First-principles data

With Boltzmann equation in r2SCAN, we obtain for AlZn2CuSe4 [#121] a share of the lattice thermal conductivity that is tunnelling between modes at 300 K by the Boltzmann equation in r2SCAN of 1.52 %, a ratio of the best direction's lattice thermal conductivity to the worst's at 300 K by the Boltzmann equation in r2SCAN of 1.05, a lattice thermal conductivity in r2SCAN at 300 K in the worst direction of 8.21 W/(m K), a mean width of the phonons, as a share of their frequency, at 300 K by the Boltzmann equation in r2SCAN of 1.38 % and a mean lattice thermal conductivity at 300 K by the Boltzmann equation in r2SCAN of 8.34 W/(m K).
Calculations on coesite (silicon(IV) oxide) with Boltzmann equation in r2SCAN yield a share of the lattice thermal conductivity that is tunnelling between modes at 300 K by the Boltzmann equation in r2SCAN of 6.70 %, a ratio of the best direction's lattice thermal conductivity to the worst's at 300 K by the Boltzmann equation in r2SCAN of 1.67, a lattice thermal conductivity in its worst direction at 300 K by the Boltzmann equation in r2SCAN of 6.96 W/(m K), a mean width of the phonons, as a share of their frequency, at 300 K by the Boltzmann equation in r2SCAN of 1.19 % and a mean lattice thermal conductivity in r2SCAN at 300 K of 9 W/(m K). As measured, SiO2 (amorphous, vitreous silica) has a thermal conductivity of 1.4 W/(m K) (298 K).
With Boltzmann equation in r2SCAN, we obtain for Ga2Ag2TeS3 [#5] a share of the lattice thermal conductivity that is tunnelling between modes at 300 K by the Boltzmann equation in r2SCAN of 18.84 %, a ratio of the best direction's lattice thermal conductivity to the worst's at 300 K by the Boltzmann equation in r2SCAN of 1.28, a lattice thermal conductivity in its worst direction at 300 K by the Boltzmann equation in r2SCAN of 0.57 W/(m K), a mean width of the phonons, as a share of their frequency, at 300 K by the Boltzmann equation in r2SCAN of 4.38 % and a mean lattice thermal conductivity at 300 K by the Boltzmann equation in r2SCAN of 0.64 W/(m K).
With Boltzmann equation in r2SCAN+rVV10, we obtain for HfTeSe4 [#10] a share of the lattice thermal conductivity that is tunnelling between modes at 300 K by the Boltzmann equation in r2SCAN of 3.41 %, a ratio of the best direction's lattice thermal conductivity to the worst's at 300 K by the Boltzmann equation in r2SCAN of 4.39, a lattice thermal conductivity in its worst direction at 300 K by the Boltzmann equation in r2SCAN of 1.36 W/(m K), a mean width of the phonons, as a share of their frequency, at 300 K by the Boltzmann equation in r2SCAN of 3.77 % and a mean lattice thermal conductivity at 300 K by the Boltzmann equation in r2SCAN of 4.39 W/(m K).
With Boltzmann equation in r2SCAN, we obtain for X2-Sc2SiO5 [C2/c] a share of the lattice thermal conductivity that is tunnelling between modes at 300 K by the Boltzmann equation in r2SCAN of 24.14 %, a ratio of the best direction's lattice thermal conductivity to the worst's at 300 K by the Boltzmann equation in r2SCAN of 1.22, a lattice thermal conductivity in its worst direction at 300 K by the Boltzmann equation in r2SCAN of 3.29 W/(m K), a mean width of the phonons, as a share of their frequency, in r2SCAN at 300 K of 2.7 % and a mean lattice thermal conductivity in r2SCAN at 300 K of 3.57 W/(m K). Measurements on it find a thermal conductivity of 7.5 W/(m K) (monoclinic C2/c, single crystal, 303 K, undoped).
Calculations on Hg2GeSiAs4 [#82] with Boltzmann equation in r2SCAN yield a share of the lattice thermal conductivity that is tunnelling between modes at 300 K by the Boltzmann equation in r2SCAN of 6.87 % and a mean width of the phonons, as a share of their frequency, at 300 K by the Boltzmann equation in r2SCAN of 2.73 %.
Calculations on sanmartinite (zinc tungsten oxide) with Boltzmann equation in r2SCAN yield a share of the lattice thermal conductivity that is tunnelling between modes at 300 K by the Boltzmann equation in r2SCAN of 8.40 %, a ratio of the lattice thermal conductivity in r2SCAN at 300 K in the best direction to that in the worst of 2.48, a lattice thermal conductivity in r2SCAN at 300 K in the worst direction of 2.59 W/(m K), a mean width of the phonons, as a share of their frequency, in r2SCAN at 300 K of 2.5 % and a mean lattice thermal conductivity at 300 K by the Boltzmann equation in r2SCAN of 4.37 W/(m K). Measurements on it find a thermal conductivity of 4.76 W/(m K) (along a, 300 K, steady-state longitudinal heat flow).
Calculations on La2SeS2 [P-3m1] with Boltzmann equation in r2SCAN+rVV10 yield a share of the lattice thermal conductivity that is tunnelling between modes at 300 K by the Boltzmann equation in r2SCAN of 2.00 %, a ratio of the best direction's lattice thermal conductivity to the worst's at 300 K by the Boltzmann equation in r2SCAN of 1.16, a lattice thermal conductivity in its worst direction at 300 K by the Boltzmann equation in r2SCAN of 3.21 W/(m K), a mean width of the phonons, as a share of their frequency, at 300 K by the Boltzmann equation in r2SCAN of 1.90 % and a mean lattice thermal conductivity in r2SCAN with dispersion forces at 300 K of 3.39 W/(m K).
Calculations on olivine-type MgCaGeO4 with Boltzmann equation in r2SCAN yield a share of the lattice thermal conductivity that is tunnelling between modes at 300 K by the Boltzmann equation in r2SCAN of 5.52 %, a ratio of the best direction's lattice thermal conductivity to the worst's at 300 K by the Boltzmann equation in r2SCAN of 1.56, a lattice thermal conductivity in its worst direction at 300 K by the Boltzmann equation in r2SCAN of 5.09 W/(m K), a mean width of the phonons, as a share of their frequency, at 300 K by the Boltzmann equation in r2SCAN of 1.64 %, a mean lattice thermal conductivity at 300 K by the Boltzmann equation in r2SCAN of 6.82 W/(m K) and a mean lattice thermal conductivity in r2SCAN at 300 K in grains of 20 nm of 2.74 W/(m K).
With Boltzmann equation in r2SCAN+D4, we obtain for GaGeTe [R-3m] a share of the lattice thermal conductivity that is tunnelling between modes at 300 K by the Boltzmann equation in r2SCAN of 0.29 %, a mean lattice thermal conductivity at 300 K by the Boltzmann equation in r2SCAN of 14.28 W/(m K), a mean width of the phonons, as a share of their frequency, in r2SCAN with dispersion forces at 300 K of 0.5 %, a lattice thermal conductivity in its worst direction at 300 K by the Boltzmann equation in r2SCAN of 1.70 W/(m K) and a ratio of the lattice thermal conductivity in r2SCAN with dispersion forces at 300 K in the best direction to that in the worst of 12.1.
With Boltzmann equation in r2SCAN+rVV10, we obtain for BeMgTe2 [#122] a share of the lattice thermal conductivity that is tunnelling between modes at 300 K by the Boltzmann equation in r2SCAN of 0.73 %, a ratio of the lattice thermal conductivity in r2SCAN with dispersion forces at 300 K in the best direction to that in the worst of 1.13, a lattice thermal conductivity in r2SCAN with dispersion forces at 300 K in the worst direction of 14.19 W/(m K), a mean width of the phonons, as a share of their frequency, in r2SCAN with dispersion forces at 300 K of 0.5 % and a mean lattice thermal conductivity at 300 K by the Boltzmann equation in r2SCAN of 15.38 W/(m K).
With Boltzmann equation in r2SCAN, we obtain for orthorhombic antiperovskite Sr3SiO a share of the lattice thermal conductivity that is tunnelling between modes at 300 K by the Boltzmann equation in r2SCAN of 12.45 %, a ratio of the lattice thermal conductivity in r2SCAN at 300 K in the best direction to that in the worst of 1.06, a lattice thermal conductivity in r2SCAN at 300 K in the worst direction of 2.59 W/(m K), a mean width of the phonons, as a share of their frequency, in r2SCAN at 300 K of 2.9 % and a mean lattice thermal conductivity at 300 K by the Boltzmann equation in r2SCAN of 2.68 W/(m K).
Calculations on AlBe2CuTe4 [#121] with Boltzmann equation in r2SCAN+rVV10 yield a share of the lattice thermal conductivity that is tunnelling between modes at 300 K by the Boltzmann equation in r2SCAN of 0.33 %, a ratio of the best direction's lattice thermal conductivity to the worst's at 300 K by the Boltzmann equation in r2SCAN of 1.12, a lattice thermal conductivity in its worst direction at 300 K by the Boltzmann equation in r2SCAN of 17.51 W/(m K), a mean width of the phonons, as a share of their frequency, at 300 K by the Boltzmann equation in r2SCAN of 0.73 % and a mean lattice thermal conductivity at 300 K by the Boltzmann equation in r2SCAN of 18.89 W/(m K).
Calculations on orthorhombic MgGeN2 [Pna21] with Boltzmann equation in r2SCAN yield a share of the lattice thermal conductivity that is tunnelling between modes at 300 K by the Boltzmann equation in r2SCAN of 0.40 %, a ratio of the lattice thermal conductivity in r2SCAN at 300 K in the best direction to that in the worst of 1.08, a lattice thermal conductivity in r2SCAN at 300 K in the worst direction of 62.58 W/(m K), a mean width of the phonons, as a share of their frequency, in r2SCAN at 300 K of 0.4 % and a mean lattice thermal conductivity at 300 K by the Boltzmann equation in r2SCAN of 65.40 W/(m K).
With Boltzmann equation in r2SCAN, we obtain for rutile-type palladium difluoride [#136] a share of the lattice thermal conductivity that is tunnelling between modes at 300 K by the Boltzmann equation in r2SCAN of 1.37 % and a mean width of the phonons, as a share of their frequency, at 300 K by the Boltzmann equation in r2SCAN of 1.74 %.
With Boltzmann equation in r2SCAN, we obtain for In2HgO4 [#227] a share of the lattice thermal conductivity that is tunnelling between modes at 300 K by the Boltzmann equation in r2SCAN of 10.26 %, a ratio of the best direction's lattice thermal conductivity to the worst's at 300 K by the Boltzmann equation in r2SCAN of 1.00, a lattice thermal conductivity in its worst direction at 300 K by the Boltzmann equation in r2SCAN of 4.29 W/(m K), a mean width of the phonons, as a share of their frequency, at 300 K by the Boltzmann equation in r2SCAN of 2.31 % and a mean lattice thermal conductivity in r2SCAN at 300 K of 4.29 W/(m K).